Calculated properties

crystal; space group; system; method; remark; result; measured
Ba3InO; Pm-3m, cubic; -; SevenNet-0 (machine-learned potential); -; min. optical phonon freq. at Γ (imag. as negative) 46.13 cm-1; -
rutile MoO2; P42/mnm, tetragonal; V_O migration, path: the easiest; r2SCAN+U on a learned potential's paths; -; migration barrier Em 1.16 eV; -
C10H14N2O6; C2; -; r2SCAN+rVV10 shifted to the HSE06 gap; -; "n at 589 nm along the indicatrix axis 37° from the crystallographic c axis 1.55; refractive index for 589 nm light polarised parallel to the b-axis 1.72; refractive index at 589 nm for light polarized at 14° to a 1.81"; -
CaCuScS3; P21/m, monoclinic; -; r2SCAN; -; "elastic stiffness constant C11 94.0 GPa; elastic stiffness constant C12 36.2 GPa; elastic stiffness constant C13 55.9 GPa; elastic stiffness constant C22 156 GPa; elastic stiffness constant C23 38.4 GPa; elastic stiffness constant C33 111 GPa"; -
Ca2LaNi2Pt7; R-3m, rhombohedral; -; r2SCAN; -; "electronic density of states N(EF) with SO coupling 0.51 per eV per atom; SOC-corrected cohesive energy 5.27 eV/atom"; -
ScRhF6; R-3, rhombohedral; -; r2SCAN; -; "electric field gradient Vzz at Sc -0.64 ×10²¹ V/m²; scandium electric field gradient (EFG) asymmetry parameter 0.00; magnitude of the Sc quadrupole coupling constant 3.38 MHz; highest pure quadrupole resonance frequency of scandium 0.724 MHz; electric field gradient Vzz at Rh 0.45 ×10²¹ V/m²; rhodium electric field gradient (EFG) asymmetry parameter 0.00"; -
LaIr3; R-3m; -; r2SCAN; -; bandgap calculated with spin–orbit coupling (SOC) 0.00 eV; band gap = 0 eV (a metal, no gap)
SnGe3; R3m, rhombohedral; -; PBEsol; without LO-TO splitting; highest optical phonon frequency at Γ 265 cm-1; -
Ba3SrRh4Co4Sn8; I4mm, tetragonal; -; PBEsol; -; volume 21 Å^3/atom; -
Cs2Ag2CaBr6; C2/m, monoclinic; -; r2SCAN+rVV10; -; E_form -1.5 eV/atom; -
beta-MoSi2; P6222; As on Si's site, in the growth that favours it most; r2SCAN with HSE06 band edges; further charges may be stable; midgap formation energy 1.39 eV; -
IrIn3F; Cmmm, orthorhombic; -; r2SCAN+rVV10; -; "electric field gradient Vzz at F 4.38 ×10²¹ V/m²; fluorine electric field gradient (EFG) asymmetry parameter 0.03"; -
SrAg2BiSb; P4/nmm, tetragonal; -; r2SCAN+rVV10; -; "plasma energy 4.35 eV; rms Fermi velocity ⟨v_F²⟩^(1/2) 9.18 ×10⁵ m/s; figure of merit ρ0λ 25.3 ×10⁻¹⁶ Ω m²; minimum plasma frequency 1.26 eV; largest principal plasma frequency 5.25 eV; resistivity–mean free path product along the best axis 17.6 ×10⁻¹⁶ Ω m²"; -
HfSn3S6Te2; P3m1; -; r2SCAN+D3(BJ)+SOC; -; N(E) within ~0.4 eV of EF 0.172 states/eV per atom; -
BaPd2Sb; Pmmn; -; r2SCAN+rVV10; -; "electric field gradient Vzz at Ba -10.7 ×10²¹ V/m²; barium electric field gradient (EFG) asymmetry parameter 0.53; magnitude of the Ba quadrupole coupling constant 61.0 MHz; highest pure quadrupole resonance frequency of barium 31.9 MHz; electric field gradient Vzz at Pd 12.7 ×10²¹ V/m²; palladium electric field gradient (EFG) asymmetry parameter 0.15"; -
In6TeO12; R-3; temperature: 300, mass of: In, mass: 45.0; Boltzmann equation in r2SCAN, with In's mass set to 45; -; "coherence fraction κC/(κP + κC) at 300 K from r2SCAN BTE calculations with one element's mass modified 12.02 %; four-phonon contribution to the total scattering rate of heat-carrying phonons at 300 K with one element's mass modified (BTE, r2SCAN) 14.8 %; phonon mean free path at 50% cumulative lattice thermal conductivity at 300 K (BTE, r2SCAN, one element's mass changed) 47.9 nm; r2SCAN phonon thermal conductivity in the a direction at 300 K from Boltzmann transport theory with one element's mass artificially altered 5.72 W/m-K; b-axis lattice thermal conductivity at 300 K (BTE, r2SCAN) with the atomic mass of one element changed 5.72 W/m-K; κL along c at 300 K (r2SCAN BTE, mass of one atomic species changed) 7.47 W/m-K"; -
PtNi4Cu4; I4/mmm, tetragonal; -; rVV10; -; N(E) within ~0.2 eV of EF 1.030 states/eV per atom; -
Ga2SbAs3; R3m; no spin; r2SCAN+rVV10; -; volume 24 Å^3/atom; -
Sr4BiAsI2; P2/m, monoclinic; -; r2SCAN+rVV10; -; volume 38 Å^3/atom; -
Ge(PO4)F; Pnma, orthorhombic; -; r2SCAN; -; "hydrostatic pressure coefficient of the energy gap 74.6 meV/GPa; computed V(dE_g/dV) -6.42 eV; computed rate of change of the minimum vertical gap with the natural logarithm of volume -6.42 eV; incompressibility K 86.0 GPa"; -
Mg7RuBe8Si16P32; P1, triclinic; -; HSEsol; -; E_form -0.4 eV/atom; -
V2O5; P21/c, monoclinic; -; HSE06; -; "optical dielectric constant 4.02; refractive index 2.00; Δn 0.258; normal-incidence reflectance below the band gap 0.112; optical polarizability 11.7 Å³ per formula unit"; V2O5 (Pmmn): electronic permittivity = 4, refractive index = 2.42
Nb6InSn; Pm-3; -2% uniaxial strain along [001]; optB88-vdW; -; N(E) within ~0.2 eV of EF 1.435 states/eV per atom; -
Hf7TiO16; P1, triclinic; -; r2SCAN; -; bulk modulus B 159 GPa; -
Ni3PaO6; R3; -; r2SCAN+U shifted to the HSE06 gap; -; "n⊥c (λ = 589 nm) 3.20; n (E ∥ c, λ = 589 nm) 3.05"; -
CsRbThCl6; P-31c; -; r2SCAN+rVV10 shifted to the HSE06 gap; -; "photon energy at which the direct absorption coefficient reaches 1 μm⁻¹ 6.84 eV; computed blueshift of the absorption onset from the bandgap 0.22 eV; photon energy at which the direct absorption coefficient reaches 10 μm⁻¹ 6.88 eV; α_dir(589 nm) 0.00 per μm; ideal solar cell efficiency for a 0.5 μm thick absorber with direct absorption only 0.0 %"; -
C2/m Al2O3(100) on I-42d CdGeAs2(100); -; -; r2SCAN+rVV10; -; "work of interfacial separation 0.45 J/m2; shortest film–substrate distance 2.03 Å; interface dipole -0.85 eV"; -
Cd2GeSiP4; I-4; temperature: 300, mass of: Cd, mass: 24.3; Boltzmann equation in r2SCAN, with Cd's mass set to 24.3; -; "directionally averaged κL at 300 K from the r2SCAN phonon BTE with one element's mass altered 21.83 W/m-K; lattice thermal conductivity along the most conductive direction at 300 K (BTE, r2SCAN, atomic mass of one element changed) 22.42 W/m-K; lattice thermal conductivity along the least conductive direction at 300 K (BTE, r2SCAN, one element's atomic mass modified) 21.53 W/m-K; lattice thermal conductivity anisotropy κ_max/κ_min at 300 K with one element's mass changed (BTE, r2SCAN) 1.04; mean phonon thermal conductivity of the isotopically pure crystal at 300 K from the Boltzmann transport equation in r2SCAN, with the mass of one element altered 22.41 W/m-K; mean fractional linewidth ⟨Γ/ω⟩ at T = 300 K from the phonon BTE (r2SCAN, one element assigned a different mass) 0.76 %"; -
YTa7O19; P-6c2, hexagonal; -; r2SCAN; signs depend on the cell's orientation; e22 0.08 C/m²; -
PbB2Se4; I422, tetragonal; -; r2SCAN; -; E_form -0.3 eV/atom; -
Cs3In5Ga4; I-4m2, tetragonal; -; r2SCAN; -; "nearest-neighbour Ga–Ga distance 2.47 Å; In–Ga nearest-neighbor distance 2.76 Å; Cs–In nearest-neighbor distance 3.85 Å; Cs–Ga nearest-neighbor distance 3.90 Å"; -
Ti4GePN2; P-6m2; -; WC; -; N(E) within ~0.2 eV of EF 0.425 states/eV per atom; -